Computed values

Within r2SCAN meta-GGA, Sc₂V₂O₇ in No. 12 is found to have a largest spin moment on one atom of 0.834 μB.

Within r2SCAN meta-GGA, dhcp yttrium is found to have a reflectance (450 nm) of 49 %, a reflectance (550 nm) of 53 %, a reflectance (633 nm) of 52 % and a reflectance (650 nm) of 52 %.

Sc₃Pd₄Si₄ in No. 71 was studied in r2SCAN meta-GGA, where its shear modulus equals 78.3 GPa, its Young's modulus equals 199 GPa, its Poisson ratio equals 0.27, its density equals 6.28 g/cm³, its hydrostatic bulk modulus equals 147 GPa and its universal anisotropy index equals 0.07.

Sc₄GaTeSe₂ in No. 10 was studied in r2SCAN meta-GGA, where its unscreened plasma energy of free electrons equals 3.35 eV, its least unscreened plasma energy over polarisations equals 2.86 eV, its lowest plasmon equals 17.21 eV, its sunlight absorbed by an opaque piece equals 56 %, its daylight through a 10 nm film equals 44 % and its width of hyperbolic range equals 0.00 eV.

Within r2SCAN meta-GGA, Au₂Zn₃Sn₂ in No. 194 is found to have a volume of 19.8 Å³ per atom.

Within r2SCAN+rVV10, the Pbcn FeAl₃Si₂(100)/P2/c ScNbO₄(110) interface is found to have a shortest distance across of 1.71 Å and an interface dipole of 1.23 eV.

Within DFT-LDA, selenium in No. 4 (remark: without LO-TO splitting) is found to have a highest zone-center phonon frequency of 242 cm⁻¹. Measurements on Se (P3221) find a highest zone-centre phonon of 237 cm⁻¹ (Raman-active A1 mode).

Within r2SCAN meta-GGA, BaPt₂GeBi in No. 11 is found to have an elastic constant (C11) of 114 GPa, an elastic constant (C12) of 79.4 GPa, an elastic constant (C13) of 66.3 GPa, an elastic constant (C22) of 132 GPa, an elastic constant (C23) of 76.4 GPa and an elastic constant (C33) of 116 GPa.

Within r2SCAN+rVV10, Sn₃As in No. 25 is found to have a nearest neighbours (Sn–As) of 2.72 Å and a nearest neighbours (Sn–Sn) of 2.96 Å.

Within r2SCAN meta-GGA, Sr6CoRuSi in P21/m is found to have a net magnetic moment of 0.00 μB per atom.

a Sr₃SnO(112̄1) slab in No. 194 was studied in r2SCAN meta-GGA, where its work function equals 2.59 eV.

Within DFT (PBEsol), Sc₂Al₂GeO₈ in No. 12 is found to have a hole mass (harmonic mean over directions) of 1.694 m_e, a shear modulus (Hill average) of 70.48 GPa, a Young's modulus (Hill average) of 183.6 GPa, a highest zone-centre vibration of the computed cell of 767.5 cm⁻¹, a Poisson's ratio (Hill average) of 0.303 and a longitudinal speed of sound in a polycrystal of 7.707 km/s.

a C₁₂H₈CoN₂O₆(001) slab in No. 15 (C-terminated, with HN beneath, from the bulk band edges) was studied in r2SCAN+rVV10, where its surface ionization energy equals 5.26 eV.

Ca₂GaBi₂ in No. 36 was studied in r2SCAN+rVV10, where its states at the Fermi level per eV per atom of its element (Ca 3d) equals 0.095, its states at the Fermi level per eV per atom of its element (Ga 4s) equals 0.14, its states at the Fermi level per eV per atom of its element (Ga 4p) equals 0.098, its states at the Fermi level per eV per atom of its element (Bi 6s) equals 0.015 and its states at the Fermi level per eV per atom of its element (Bi 6p) equals 0.097.

Within r2SCAN meta-GGA, ordered NiGe₀.₇₅Si₀.₂₅ in No. 11 is found to have a permittivity at 633 nm (ε1) of 2.9 and a permittivity at 633 nm (ε2) of 24.

Within DFT (PBEsol), the neutral palladium vacancy (V(Pd)) (next to 1 Co and 11 Pd) in CoPd₈ in No. 139 (supercell size: 27 atoms) is found to have a density of states within about 0.4 eV of the Fermi level of 1.393 states/eV per atom, a spin polarisation near the Fermi level of -36.19 % and a largest spin moment on one atom of 2.245 μB.